Crystal, Space group, Case, expt., Theory, Remark, Highest-frequency Γ mode without LO–TO splitting [cm⁻¹]
cubic Zn2ZrO4, #227, -, -, PET-MAD-S 1.6 (machine-learned potential), without LO-TO splitting, 761
tetragonal TaAg2Cu3, #99, pressurized to 16 GPa, -, DFT (r2SCAN), without LO-TO splitting, 266
V2Ru3, I4/mmm, -, -, DFT (PBEsol), without LO-TO splitting, 307
tetragonal TaRuNiAl, #99, -, -, MACE-MPA-0 (machine-learned potential), doubtful: it relaxed to a cell whose proportions differ from the given one's by over 8%; without LO-TO splitting, 332
wurtzite InN, P63mc, "-2.4% uniaxial strain along [11-20], other dimensions held", "InN (F-43m): highest zone-centre phonon 457 cm⁻¹ (film, Raman scattering)", PET-MAD-S 1.6 (machine-learned potential), without LO-TO splitting, 590
cubic MgTiCuZn, #216, pressurized to 5 GPa, -, DFT (PBEsol), without LO-TO splitting, 312
rock-salt CsF, #225, -, "CsF (Fm-3m): highest zone-centre phonon 127 cm⁻¹ (film, far-infrared transmission)", DFT (r2SCAN), without LO-TO splitting, 124
cubic LiNbIrIn, #216, -, -, PET-OMAD-S (machine-learned potential), without LO-TO splitting, 390
rhombohedral Al5N2P2As, #160, uniaxially strained by -1% along [1-100], -, DFT (r2SCAN), without LO-TO splitting, 725
tetragonal Y2MoNbSi2, #115, -, -, DFT (PBEsol), without LO-TO splitting, 338
rhombohedral InGa4N2As3, #160, pressurized to 6 GPa, -, DFT (r2SCAN), without LO-TO splitting, 642
inverse trirutile Cr2WO6, #136, -, -, r²SCAN+U, without LO-TO splitting, 861
monoclinic K2ZnSnSeTe3, #8, -, -, DFT (PBEsol), without LO-TO splitting, 210
orthorhombic Fe3Ir, #71, -, -, MACE-MPA-0 (machine-learned potential), without LO-TO splitting, 255
tetragonal TaIr2Cu, #139, under biaxial strain of -1.6% in the (001) plane, -, DFT (r2SCAN), without LO-TO splitting, 204
cubic Sn3InO, #221, under biaxial strain of -1% in the (001) plane, -, DFT (r2SCAN), without LO-TO splitting, 82
tetragonal NaCdAsO4, #82, -, -, r²SCAN+D4, without LO-TO splitting, 831
orthorhombic Pt2InZn, #47, -, -, hybrid DFT (HSE06), without LO-TO splitting, 200
orthorhombic NaBaZrF7, #62, -, -, DFT (r2SCAN), without LO-TO splitting, 543
tetragonal Y2Pd2PBiO2, #99, -, -, DFT (PBEsol), without LO-TO splitting, 517
SnGe4C, P3m1, -, -, PET-MAD-S 1.6 (machine-learned potential), without LO-TO splitting, 623
monoclinic AuCrS2, #13, -, -, PET-OMat-S (machine-learned potential), not the ground state; without LO-TO splitting, 380
tetragonal ordered Mg0.5Zn1.5LaAl2, #115, -, -, DFT (PBEsol), without LO-TO splitting, 335
monoclinic Nb2W2Mo3, #12, -, -, PET-OMat-S (machine-learned potential), without LO-TO splitting, 265
K2AlH5, P4/mmm, -, -, r²SCAN+D3(BJ), without LO-TO splitting, 1528
orthorhombic HgSnSe, #67, under biaxial strain of +2% in the (001) plane, -, rVV10, without LO-TO splitting, 146
B2PAs, I-42d, -3% uniaxial strain along [110], -, DFT (r2SCAN), without LO-TO splitting, 813
monoclinic ordered Hg0.5Cd0.5Se0.75Te0.25, #6, under biaxial strain of -1.5% in the (100) plane, -, Stillinger-Weber (force field), without LO-TO splitting, 243
hexagonal HfGe2, #180, constrained to the TaGe2 lattice, -, SevenNet-0 (machine-learned potential), without LO-TO splitting, 212
K3SbS4, Cmc21, -, "highest zone-centre phonon 390 cm⁻¹ (powder, Raman)", PBE+D3, without LO-TO splitting, 365
Rh2CuGa, Fm-3m, -, -, PET-MAD-S 1.6 (machine-learned potential), without LO-TO splitting, 229
monoclinic Cd2Ti2SnO8, #12, -, -, LC-ωPBE, without LO-TO splitting, 721